Calculated properties

SiGe in P-6m2, ε_biax = -3.6% in the (10-10) plane by GFN1-xTB (tight binding) -> theoretical band-gap energy 0.00 eV; vs observed: Si0.5Ge0.5 (alloy, amorphous): optical gap 1.43 eV (film, hydrogenated a-Si,Ge:H, about 50 at.% Ge, magnetron sputtered, Tauc plot)
Heusler Co2MnTi in Fm-3m by PW91 -> theoretical band-gap energy 0.00 eV
CrB2O4 in I-4 by r²SCAN+U -> theoretical band-gap energy 1.67 eV
barium selenide BaSe in Fm-3m, lattice fixed to that of PbSe by DFT (r2SCAN) -> theoretical band-gap energy 1.81 eV; vs observed: unstrained BaSe (NaCl structure, Fm-3m): band gap 3.42 eV (2 K, indirect, X-Gamma)
LaPbO2Cl in P4/mmm by DFT (r2SCAN) -> theoretical band-gap energy 2.79 eV
Sb2O3 in Cmc2_1 by DFT-PBE -> theoretical band-gap energy 3.22 eV; vs observed: Sb2O3 (senarmontite, Fd-3m): band gap 4.2 eV
tetragonal MoBaO4 by DFT (LDA) -> theoretical band-gap energy 4.17 eV; vs observed: optical gap 4.43 eV (at an unstated temperature, by optical absorption, on a single crystal)
LiKSO4 in P6_3 by hybrid DFT (HSE06) -> theoretical band-gap energy 7.19 eV
lithium platinum fluoride Li2PtF6 in P-31m by DFT (r2SCAN) -> theoretical band-gap energy 2.91 eV
Na3SbS4 in I-43m by GW (G0W0@r²SCAN) -> theoretical band-gap energy 3.83 eV
cubic K3Sb in Fm-3m by hybrid DFT (HSE06) -> theoretical band-gap energy 1.36 eV; vs observed: band gap 1.4 eV (cubic, p-type photocathode)
intermetallic NiIr2 in P4/mmm by DFT (r2SCAN) -> theoretical band-gap energy 0.00 eV
magnesium chromium phosphide MgCrP in Pnma by DFT (r2SCAN) -> theoretical band-gap energy 0.20 eV
BeSiO3 in Pbcm by r²SCAN0 -> theoretical band-gap energy 8.81 eV
intermetallic NaLi5Sn2 in I-42d by DFT (r2SCAN) -> theoretical band-gap energy 0.00 eV
lithium iron oxide Li4Fe3O8 in C2 by r²SCAN+U -> theoretical band-gap energy 0.77 eV
cesium mercury palladium chloride Cs2HgPdCl6 in I4/mmm by hybrid DFT (HSE06) -> theoretical band-gap energy 2.90 eV
lead iodide PbI2 in Fd-3m by r²SCAN+rVV10 -> theoretical band-gap energy 3.01 eV; vs observed: PbI2 (phase not stated): band gap 2.5 eV (bulk)
sodium manganese bismuth arsenide Na2Mn2BiAs in P4mm by r²SCAN+rVV10 -> theoretical band-gap energy 0.58 eV
zinc-blende GaP, ε_biax = -1.5% in the (001) plane by PBE0@PBE -> theoretical band-gap energy 2.73 eV; vs observed: unstrained GaP (F-43m): band gap 2.26 eV (approximate)
HgAs2O6 in P-31m by hybrid DFT (HSE06) -> theoretical band-gap energy 2.64 eV
Y3CF5 in P-62m, under 6 GPa pressure by DFT (r2SCAN) -> theoretical band-gap energy 1.25 eV
CdGe2S4 in I-4 by r²SCAN+rVV10 -> theoretical band-gap energy 1.83 eV
thallium lutetium fluoride TlLuF6 in R-3 by DFT (r2SCAN) -> theoretical band-gap energy 3.81 eV
magnesium indium titanium nitride MgIn2TiN4 in P-6m2 by DFT (LDA) -> theoretical band-gap energy 0.39 eV
TiNb2Ru5Ge2 in R-3m by DFT (r2SCAN) -> theoretical band-gap energy 0.00 eV
Rh2Li2Se3S in P3m1 by r²SCANh -> theoretical band-gap energy 1.49 eV
magnesium gold arsenide MgAuAs in P4/nmm by DFT (r2SCAN) -> theoretical band-gap energy 0.00 eV
niobium titanium nitride NbTiN in Pmn2_1, lattice fixed to that of HfTiN by DFT-PBEsol -> theoretical band-gap energy 0.00 eV
B1 LiCl by GW (G0W0@LDA) -> theoretical band-gap energy 9.20 eV; vs observed: band gap 9.4 eV
In2AlAs3 in P3m1 by PBE0 -> theoretical band-gap energy 1.54 eV
AgPb2HgO6 in Cmmm by DFT (r2SCAN) -> theoretical band-gap energy 0.00 eV